Calculated properties

| Formula | Symmetry | System | experiment | Method | Remark | Result |
|---|---|---|---|---|---|---|
| YPt₃Sn | #107 | - | - | r²SCAN | - | free-carrier plasma frequency 4.10 eV; root-mean-square Fermi velocity 5.29 ×10⁵ m/s; figure of merit ρ_0λ 16.2 ×10⁻¹⁶ Ω m²; lowest plasma frequency ω_p 3.90 eV; largest principal plasma frequency 4.47 eV; product of resistivity and electron mean free path along the most favourable axis 13.7 ×10⁻¹⁶ Ω m² |
| AgIrSbO₆ | #163 | - | - | HSE | - | high-frequency relative permittivity 12.3; RI 3.51; optical anisotropy Δn 0.407; sub-bandgap reflectance 0.309; α_e 21.5 Å³ per formula unit |
| potassium azide (001) with a neodymium monotelluride (100) overlayer | - | - | - | r²SCAN+rVV10 | - | shortest interfacial contact distance 2.90 angstrom; dipole potential step across the interface 0.412 eV |
| SrMgIn2Ga2 | P-3m1 | - | - | r²SCAN | - | interband imaginary permittivity ε″ at 3 eV 9.4; interband imaginary permittivity ε″ at 5 eV 5.3 |
| BSi₂P | #122 | - | - | GGA-PBEsol | - | atomic volume 15.1 A^3/atom |
| δ-TaN | Fm-3m | at 2.5 GPa | TaN (P6/mmm) at ambient pressure: volume = 11.28 Å³/atom (diffraction) | optB88-vdW | - | atomic volume 10.7 A^3/atom |
| 2D heterostructure platinum diselenide/zirconium triselenide | - | - | - | r²SCAN+rVV10 | - | interface binding energy 16.14 meV/Å²; d_int 3.46 angstrom; interlayer dipole step 0.085 eV |
| Eu₃ReO₆ | #14 | - | - | r²SCAN | - | average net Bader charge per Eu atom 1.79 e; average net Bader charge per Re atom 2.46 e; average net Bader charge per O atom -1.31 e |
| Ca₄ZnO₅ | #79 | +3.6% shear strain between [001] and [110] | - | HSE | - | lowest optical phonon frequency at Γ (imaginary shown as negative) 98.08 cm-1 |
| C13H18N8 | P-1 | - | - | r²SCAN+rVV10 shifted to the HSE06 gap | - | photon energy at which the direct absorption coefficient reaches 1 μm⁻¹ 4.16 eV; theoretical excess of the optical onset over the energy gap 0.11 eV; photon energy at which the direct absorption coefficient reaches 10 μm⁻¹ 4.30 eV; optical absorption coefficient for vertical transitions at a wavelength of 589 nm 0.00 per μm; limiting efficiency of a 0.5-micrometre-thick solar cell based on the direct absorption spectrum 0.0 % |
| HfZr₂VN₄ | #5 | - | - | HSE | - | theoretical band gap 0.00 eV |
| CrAuAl2 | Pmmn | - | - | r²SCAN | - | atomic volume 16.7 A^3/atom |
| C6H10CdCl4N2 | P21/c | electrons | - | HSE06 + spin-orbit coupling | - | S at carrier concentration 1e+18 cm⁻³ and T = 300 K -506 μV/K; S at carrier concentration 1e+19 cm⁻³ and T = 300 K -310 μV/K; S at carrier concentration 1e+20 cm⁻³ and T = 300 K -134 μV/K; S at carrier concentration 1e+21 cm⁻³ and T = 300 K -3 μV/K |
| Cs2Ge2SiO7 | C2 | - | - | HSE | - | theoretical band gap 5.10 eV |
| Sc₂SiS | #166 | - | - | r²SCAN + spin-orbit coupling | The undoped crystal's own electrons and holes change the coefficient by 10 μV/K or more up to 10²¹ per cm³ at 300 K, up to 10²¹ at 600 K and up to 10²¹ at 900 K, and the second set's often at heavier doping and lower temperature too. Those values, of which some even have their sign reversed, hang on the overlap, and on giving electrons and holes the same relaxation time. r2SCAN can close a real gap. HSE06 gives these bands no gap | S_a (undoped, 300 K) -2 μV/K; S_a (undoped, 600 K) -6 μV/K; S_a (undoped, 900 K) -8 μV/K; undoped c-axis Seebeck coefficient at room temperature -15 μV/K; undoped c-axis Seebeck coefficient at 600 K -30 μV/K; undoped c-axis Seebeck coefficient at 900 K -44 μV/K |
| TaNiSi | #216 | -2% biaxial strain in the (001) plane | - | MACE-MPA-0 (machine-learned potential) | - | atomic volume 14.7 A^3/atom |